Simulation summary

Q: What does r2SCAN give for Ti5MoC6 (C2/m)?
A: The unscreened Drude plasma energy is 4.47 eV, the minimum principal-axis bare plasma energy ħω_p,min is 4.07 eV, the first (lowest) plasmon energy is 12.40 eV, the solar absorptance αs (opaque) is 50 %, the light transmittance τv of a 10 nm layer is 25 % and the hyperbolic bandwidth is 0.00 eV.

Q: What does MACE-MPA-0 (machine-learned potential) give for tetragonal Ag3 Al4 Ti1 (P4/mmm, No. 123)?
A: The lowest zone-center optical phonon frequency (negative if imaginary) is 27.60 1/cm.

Task: estimate the r2SCAN result for δ′-NbN (P63/mmc).
Answer: DOS near EF (about ±0.4 eV) 0.196 states/eV per atom

Q: What does r²SCAN+U+rVV10 give for triclinic Co1 Fr4 O3 (P-1, No. 2)?
A: The max. atomic-sphere spin moment ms is 2.34 μ_B.

Q: What does PBEsol give for rhombohedral Al3 As7 Ga4 (R3, No. 146)?
A: The formation energy is -0.36 eV atom⁻¹.

Q: What does SCAN+rVV10 give for cubic C4 Cr1 Nb3 (Pm-3m, No. 221)?
A: The atomic volume is 10.8 Å³/atom.

Task: estimate the r²SCAN+rVV10 with HSE06 band edges result for O vacancy in Ca4Bi2O (I4/mmm) (in the growth that favours it most) (remark: further charges may be stable).
Answer: defect formation energy E^f for a mid-gap Fermi level 0.04 eV

Q: What does r2SCAN give for triclinic F3 Ge3 O4 P1 (P1, No. 1)?
A: The formation energy is -2.00 eV atom⁻¹.

Task: estimate the r²SCAN+rVV10 result for monoclinic Ba2 In1 Se4 (P2_1/m, No. 11).
Answer: elastic stiffness constant C46 -1.5 GPa

Q: What does r2SCAN give for monoclinic As2 Ba1 Rh3 (C2/m, No. 12)?
A: The shear modulus is 38.8 GPa, the Young's modulus E is 102 GPa, the Poisson's ratio (μ) is 0.31, the crystallographic density Dx is 8.30 g/cm³, the bulk modulus B is 84.7 GPa and the universal elastic anisotropy index is 1.1.

Task: estimate the r²SCAN+D3 result for ZnTe (F-43m).
Answer: a-axis lattice constant 6.078 Å
When ZnTe (F-43m) is measured, a = 6.09 Å (zincblende, 300 K).

Task: estimate the r2SCAN result for tetragonal As3 O2 Sc4 Sr2 (I4/mmm, No. 139).
Answer: mean interband ε″ (800–2500 nm) 12

Q: What does LDA give for tetragonal Cu1 Ge4 Ir8 Li3 (I4/mmm, No. 139)?
A: The DOS near EF (about ±0.4 eV) is 0.323 states/eV per atom.

Q: What does HLE17 give for tetragonal Au1 Hf5 Pt4 (P4/mmm, No. 123)?
A: The DOS near EF (about ±0.2 eV) is 0.990 states/eV per atom.

Q: What does r²SCAN + spin-orbit coupling give for monoclinic C8H16FeN4Na2O4S2 (P2_1/c, No. 14)?
A: The spin splitting of the valence band is 0.00 meV, the spin-splitting coefficient αVB is 0.00 eV Å, the magnitude of the conduction-band spin splitting is 0.00 meV and the spin-splitting coefficient αCB is 0.00 eV Å.

Task: estimate the PBE0 result for Heusler Co2FeGe (Fm-3m).
Answer: a-axis lattice constant 5.715 Å
When it is measured, a = 5.743 Å (powder X-ray diffraction).